Computed values

Q: What does r2SCAN give for ZrIn3 in I4/mmm?
A: The absorption of a small sphere in water (400 to 700 nm) is 7.8 μm²/μm³ and the absorption of a small sphere in water (700 to 1350 nm) is 3.7 μm²/μm³.

Q: What does r²SCAN+rVV10 with HSE06 band edges give for Ga2Te5(121) with a tetragonal GeO2(101) overlayer?
A: The valence offset (film less substrate) is -2.29 eV and the conduction offset (film less substrate) is -0.04 eV.

Q: What does r²SCAN+rVV10 give for BiSb3Te6 in P21/m (remark: without LO-TO splitting)?
A: The highest zone-center phonon is 170 cm-1.

Q: What does r2SCAN give for Y6ZnIn in I4/mmm?
A: The bulk modulus is 50 GPa.

Q: What does r²SCAN+rVV10 give for CaAg2F12 in P-4m2?
A: The electron density of states mass is 2.1 m_e, the effective density of conduction states at 300 K is 7.6e+19 per cm³, the distance to the next conduction band is 0.00 eV, the hole mass is 7.6 m_e, the hole density of states mass is 12 m_e and the effective density of valence states at 300 K is 1.1e+21 per cm³.

Q: What does LAK give for paramelaconite (Cu4O3)?
A: The magnetic moment is 0.29 μB/atom.

Q: What does r2SCAN give for Ca2SnS4 in Pbam?
A: The electrons per atom (filled shells, Sn 5s) is 1.2, the band centre from the valence band top (filled shells, Sn 5s) is -7.43 eV, the electrons per atom (filled shells, Sn 5p) is 2.0, the electrons per atom (filled shells, S 3p) is 5.0 and the band centre from the valence band top (filled shells, S 3p) is -1.65 eV.

Task: estimate the r²SCAN+rVV10 result for MgSb2S4 in Pnma.
Answer: volume 22.7 Å³/atom

Q: What does r2SCAN give for 6H-perovskite Ba3ZrIr2O9 (evaluated at temperature T = 300 K)?
A: The lattice thermal conductivity (a) is 4.5 W/(m K), the lattice thermal conductivity (b) is 4.5 W/(m K) and the lattice thermal conductivity (c) is 4.8 W/(m K).

Task: estimate the SevenNet-0 (machine-learned potential) result for ordered Hf2.5Zr0.5C in C2.
Answer: volume 18.9 Å³/atom

Task: estimate the r2SCAN result for Sr8AgGa2 in C2/m.
Answer: bulk over shear modulus 1.74, longitudinal sound speed 2.97 km/s, transverse sound speed 1.69 km/s, mean sound speed 1.88 km/s, Debye temperature 166 K and minimum lattice thermal conductivity 0.31 W/(m K)

Q: What does HSE06 give for LuAg2Al in Fm-3m?
A: The density of states within about 0.2 eV of the Fermi level is 0.293 states/eV per atom and the mean Fermi velocity is 8.331 10⁵ m/s.

Q: What does r2SCAN give for CaPd(CO3)2 in R-3?
A: The mean Bader charge (Ca) is 1.67 e, the mean Bader charge (Pd) is 1.19 e, the mean Bader charge (C) is 2.37 e and the mean Bader charge (O) is -1.27 e.

Task: estimate the r²SCAN+rVV10 with HSE06 band edges result for CH on CdI2.
Answer: electron barrier from the lower sheet into the upper 2.50 eV

Q: What does DD-r²SCANH give for MgSrNF in R3m?
A: The theoretical band gap is 3.36 eV.

Task: estimate the r²SCAN+SOC result for Hf2NbCN2 in I4mm.
Answer: density of states within about 0.2 eV of the Fermi level 0.291 states/eV per atom

Task: estimate the r²SCAN+rVV10 result for TlDyTe2 in R-3m (evaluated at temperature T = 300 K).
Answer: frequency below which heat is carried (50%) 29 cm-1 and frequency below which heat is carried (90%) 102 cm-1

Task: estimate the r2SCAN result for Mg2SnO4 in P4122.
Answer: static dielectric constant 8.0
As measured, Mg2SnO4 (alloy, Fd-3m) has a static permittivity of 7.6 (microwave cavity).

Task: estimate the r²SCAN+U result for CaMn3O(PO4)3 in P21/m (at 600 K).
Answer: lattice thermal conductivity (a) 1.0 W/(m K), lattice thermal conductivity (b) 2.4 W/(m K) and lattice thermal conductivity (c) 1.3 W/(m K)

Q: What does r2SCAN give for MgNiZn in I4mm?
A: The plasma frequency is 6.01 eV, the rms Fermi velocity is 6.68 ×10⁵ m/s, the resistivity times mean free path is 9.34 ×10⁻¹⁶ Ω m², the lowest plasma frequency is 5.64 eV, the highest plasma frequency is 6.19 eV and the resistivity times mean free path along best axis is 8.34 ×10⁻¹⁶ Ω m².

Task: estimate the r2SCAN result for AuTiS2 in R-3m.
Answer: elastic constant (C11) 122 GPa, elastic constant (C12) 33.8 GPa, elastic constant (C13) 71.9 GPa, elastic constant (C33) 343 GPa, elastic constant (C44) 19.2 GPa and elastic constant (C14) -3.0 GPa

Q: What does r2SCAN give for GaAl2N3 in Cc (at 600 K)?
A: The cubic forces at classical thermal displacements percent of harmonic is 18 and the four phonon percent of heat carrying phonons scattering is 4.

Task: estimate the HSE06 + SOC result for Ir6Sn5B2 in P-62m.
Answer: undoped conductivity over relaxation time (a, 300 K) 150 ×10¹⁸ per Ω m s, undoped conductivity over relaxation time (a, 600 K) 150 ×10¹⁸ per Ω m s, undoped conductivity over relaxation time (a, 900 K) 150 ×10¹⁸ per Ω m s, undoped conductivity over relaxation time (c, 300 K) 260 ×10¹⁸ per Ω m s, undoped conductivity over relaxation time (c, 600 K) 270 ×10¹⁸ per Ω m s and undoped conductivity over relaxation time (c, 900 K) 270 ×10¹⁸ per Ω m s

Q: What does r²SCAN+rVV10 with HSE06 band edges give for AgCoO2(0001) with a rhombohedral Al2O3(0001) overlayer?
A: The valence offset (film less substrate) is -3.32 eV and the conduction offset (film less substrate) is 2.08 eV.

Q: What does r²SCAN+rVV10 give for Pa(HPO3)2 in P-3m1?
A: The formation energy is -2.33 eV/atom.

Task: estimate the r2SCAN result for BST 50/50 in P4/mmm.
Answer: electron mass (in the ab plane) 0.71 m_e and electron mass (along c) 0.71 m_e

Q: What does EAM (force field) give for ZrAuAl in F-43m (biaxially strained by -1% in the (001) plane)?
A: The volume is 22.7 Å³/atom.

Q: What does r2SCAN give for PtAu2Sn2Bi2 in C2/m?
A: The permittivity at 633 nm (ε1) is -22 and the permittivity at 633 nm (ε2) is 22.

Q: What does r²SCAN+rVV10 give for RbCu2(CN)3·H2O in P21/c?
A: The quadrupole coupling size (O) is 9.39 MHz and the highest NQR line (O) is 2.58 MHz.

Q: What does HSE06 give for nchwaningite (Mn2SiO3(OH)2·H2O)?
A: The sizes of the largest moments within atomic spheres (Mn) is 4.23 μB.

Q: What does r2SCAN give for Pd6GeBi in P4/mmm?
A: The states at Fermi level with spin-orbit coupling is 0.43 per eV per atom.

Q: What does a dielectric-dependent hybrid + SOC give for the interface of LaScO3 with LaLu0.25Sc0.75O3, (001) orientation, at the in-plane lattice constant of LaScO3 (remark: this method failed a lab check: barrier for electrons)?
A: The electron barrier from the first layer into the second is 0.143 eV.